Simulation summary

formula & space group & theory & result & measured \\
\hline
CdSc4C2S & P-6m2 & DFT-PBEsol & elastic constant C33 165.6 GPa; elastic constant C44 16.53 GPa; Poisson's ratio (Hill average) 0.314; longitudinal speed of sound in a polycrystal 5.793 km/s; transverse speed of sound in a polycrystal 3.015 km/s; elastic Debye temperature 393.9 K & - \\
Ti2NP & P63/mmc & DFT-HSE06 & elastic constant C33 434.4 GPa; elastic constant C44 193.8 GPa; Poisson's ratio (Hill average) 0.230; longitudinal speed of sound in a polycrystal 9.188 km/s; transverse speed of sound in a polycrystal 5.444 km/s; elastic Debye temperature 786.3 K & - \\
CaBi2TiO6 & R3 & DFT-PBEsol & elastic constant C33 102.7 GPa; elastic constant C44 36.74 GPa; Poisson's ratio (Hill average) 0.334; longitudinal speed of sound in a polycrystal 4.386 km/s; transverse speed of sound in a polycrystal 2.190 km/s; elastic Debye temperature 304.8 K & - \\
W-Cu compound W4Cu & I4/mmm & DFT-PBEsol & elastic constant C33 444.0 GPa; elastic constant C44 113.1 GPa; Drude plasma energy (mean over directions) 3.701 eV; Drude plasma energy (in the basal plane) 3.695 eV; Drude plasma energy (along c) 3.714 eV; resistivity times mean free path, ρλ (mean over directions) 12.13 10⁻¹⁶ Ω m² & - \\
perovskite KNiF3 & Pm-3m & DFT-HSE06 & elastic constant C33 152 GPa; elastic constant C44 38.1 GPa; elastic constant C66 38.1 GPa & - \\
titanium cobalt palladium silicide Ti2CoPd2Si4 & P-3m1 & DFT-PBEsol & elastic constant C33 226.2 GPa; elastic constant C44 3.09 GPa; Poisson's ratio (Hill average) 0.439 & - \\
NdScO3 & Pnma & MS2 & elastic constant C33 294 GPa; elastic constant C44 88.4 GPa; elastic constant C66 104 GPa & - \\
ordered Ba0.5Ca0.5O & P4/mmm & DFT-HSE06 & elastic constant C33 159.3 GPa; elastic constant C44 49.64 GPa; Poisson's ratio (Hill average) 0.265; longitudinal speed of sound in a polycrystal 5.642 km/s; transverse speed of sound in a polycrystal 3.191 km/s; elastic Debye temperature 403.6 K & - \\
rubidium copper chloride Rb2CuCl4 & Cmce & HSEsol & elastic constant C33 28.4 GPa; elastic constant C44 14.5 GPa; elastic constant C66 5.7 GPa & - \\
V-Cr compound V3Cr5 & P4/mmm & DFT-PBEsol & elastic constant C33 448.8 GPa; elastic constant C44 62.74 GPa; Poisson's ratio (Hill average) 0.335; longitudinal speed of sound in a polycrystal 7.157 km/s; transverse speed of sound in a polycrystal 3.567 km/s; elastic Debye temperature 524.6 K & - \\
Ga2S2Te & R-3m & rev-vdW-DF2 & elastic constant C33 39.60 GPa; elastic constant C44 6.08 GPa; Poisson's ratio (Hill average) 0.332 & - \\
Ba-In compound Ba5In & P4/mmm & HSE12 & elastic constant C33 14.65 GPa; elastic constant C44 8.35 GPa; Poisson's ratio (Hill average) 0.210; longitudinal speed of sound in a polycrystal 2.330 km/s; transverse speed of sound in a polycrystal 1.411 km/s; elastic Debye temperature 119.4 K & - \\
cesium cadmium zirconium oxide Cs2CdZrO4 & I-4 & DFT (LDA) & elastic constant C33 42.48 GPa; elastic constant C44 15.66 GPa; Poisson's ratio (Hill average) 0.375; longitudinal speed of sound in a polycrystal 3.505 km/s; transverse speed of sound in a polycrystal 1.568 km/s; elastic Debye temperature 192.3 K & - \\
Ca2IrPt3 & R-3m & DFT-HSE06 & elastic constant C33 291.6 GPa; elastic constant C44 71.32 GPa; Poisson's ratio (Hill average) 0.286; longitudinal speed of sound in a polycrystal 4.462 km/s; transverse speed of sound in a polycrystal 2.441 km/s; elastic Debye temperature 307.1 K & - \\
YAl2 & Fd-3m & r2SCAN+D4 & elastic constant C33 194 GPa; elastic constant C44 64.5 GPa; elastic constant C66 64.5 GPa & - \\
hcp Ru & P63/mmc & OFR2 & elastic constant C33 697 GPa; elastic constant C44 199 GPa; elastic constant C66 206 GPa & C33 640.5 GPa (hexagonal, single crystal, 293 K, ultrasonic), C44 180.6 GPa (hcp, single crystal, 298 K, adiabatic), C66 187.5 GPa (hcp, 300 K) \\
samarium aluminum oxide SmAlO3 & Pnma & BEEF-vdW & elastic constant C33 364 GPa; elastic constant C44 137 GPa; elastic constant C66 144 GPa & - \\
YNi2B2C & I4/mmm & LAK & elastic constant C33 277 GPa; elastic constant C44 67.6 GPa; elastic constant C66 145 GPa & C33 261 GPa (single crystal, 300 K, resonant ultrasound spectroscopy), C44 67 GPa (300 K, time of flight), C66 142 GPa (single crystal, 300 K, resonant ultrasound spectroscopy) \\
Bi12TiO20 & I23 & HSE06+D3 & elastic constant C33 144 GPa; elastic constant C44 28.6 GPa; elastic constant C66 28.6 GPa & C44 25 GPa (295 K, piezoelectric resonance) \\
calcium iridium oxide Ca2IrO4 & I4/mmm & DFT-PBEsol & elastic constant C33 309.3 GPa; elastic constant C44 55.98 GPa; Poisson's ratio (Hill average) 0.349; longitudinal speed of sound in a polycrystal 6.096 km/s; transverse speed of sound in a polycrystal 2.935 km/s; elastic Debye temperature 422.8 K & - \\